Simulation summary

Compound & Space group & Case & Functional & Result & expt. \\
\hline
Rb2TaNbO6 & Imm2, no. 44 & +1.12% shear strain between [010] and [100] & hybrid DFT (HSE06) & computed smallest direct gap 3.857 eV; energy relative to the unstrained cell 0.552 meV/atom; shear stress 1.193 GPa & - \\
CdSiP2 (cadmium silicon diphosphide) & Pna2_1, no. 33 & on the lattice of ZnSiP2 & GLLB-SC & computed smallest direct gap 2.838 eV & unstrained CdSiP2 (chalcopyrite, I-42d): smallest direct gap 2.65 eV (293 K, thermoreflectance) \\
CdBH5 & C2/c, no. 15 & -1.5% biaxial strain in the (001) plane & hybrid DFT (HSE06) & computed smallest direct gap 3.621 eV; hole mass (harmonic mean over directions) 0.977 m_e & - \\
Hf2SnS2Se4 & P3m1, no. 156 & - & DD-r2SCANH+SOC & computed smallest direct gap 2.123 eV & - \\
Na2AgCl3 (100) & I4/mmm, no. 139 & 7.8 Å film & N12-SX & computed smallest direct gap 3.705 eV & - \\
AlBN2 & Pmc2_1, no. 26 & -1% biaxial strain in the (001) plane & r2SCANh & computed smallest direct gap 6.154 eV & - \\
MgLa2HfO6 & R-3 & on the lattice of MgLa2GeO6 & hybrid DFT (HSE06) & computed smallest direct gap 6.544 eV; hole mass (harmonic mean over directions) 1.009 m_e & - \\
CH7N7O4 & Pc, no. 7 & - & HSE06+D3 & computed smallest direct gap 3.940 eV & - \\
YIn2GaN4 & Pmm2 & - & hybrid DFT (HSE06) & computed smallest direct gap 1.781 eV & - \\
Zn2GeO4 (zinc orthogermanate) & I-42m, no. 121 & on the lattice of Zn2SiO4 & hybrid DFT (HSE06) & computed smallest direct gap 4.082 eV & unstrained Zn2GeO4 (R-3): band gap 4.68 eV \\
HfSnO4 & Cmmm, no. 65 & at 6 GPa & DFT (r2SCAN) & computed smallest direct gap 3.262 eV & - \\
ordered Mg0.6Cd0.4O & C2/m, no. 12 & - & hybrid DFT (HSE06) & computed smallest direct gap 3.321 eV & - \\
CsAgHfF6 & P312 & +2.25% shear strain between [1-100] and [11-20] & hybrid DFT (HSE06) & computed smallest direct gap 5.454 eV; energy relative to the unstrained cell 0.199 meV/atom; shear stress 0.122 GPa & - \\
TiSnPtS6 & P3m1, no. 156 & -0.8% biaxial strain in the (0001) plane & hybrid DFT (HSE06) & computed smallest direct gap 1.297 eV & - \\
In3GaAs4 & P3m1 & (11-20) surface, 6.3 Å film & rev-vdW-DF2 & computed smallest direct gap 0.940 eV & bulk In3GaAs4 (alloy, F-43m): band gap 0.57 eV (13 K, photoluminescence) \\
Ba3Sr3S2Se4 & C2, no. 5 & - & HLE17 & computed smallest direct gap 3.293 eV & - \\
Ge3Cl2Br4 & P-3m1, no. 164 & +2.4% biaxial strain in the (0001) plane & DFT (LDA) & computed smallest direct gap 2.154 eV & - \\
SnS2 & - & sheet, +1.2% biaxial strain in its plane & GLLB-SC & computed smallest direct gap 3.161 eV & - \\
ordered LiCl0.5I0.5 & I-42d, no. 122 & - & PBE0 & computed smallest direct gap 6.202 eV & - \\
Na2UO4 & Pbam & +3% shear strain between [010] and [100] & hybrid DFT (HSE06) & computed smallest direct gap 3.889 eV; hole mass (harmonic mean over directions) 3.209 m_e & - \\
HfPt4S10 & C2/m, no. 12 & on the lattice of HfSn4S10 & evGW0@PBEsol & computed smallest direct gap 2.047 eV & - \\
BaSrBiAsO6 & R3, no. 146 & - & HISS+SOC & computed smallest direct gap 4.150 eV & - \\
ordered Mg0.2Cd0.8S (100) & I-4m2, no. 119 & 8.2 Å film & N12-SX & computed smallest direct gap 2.968 eV & - \\
perovskite KZnF3 & Pm-3m & +2.4% biaxial strain in the (110) plane, other dimensions held & HSE06@PBE & computed smallest direct gap 7.386 eV & - \\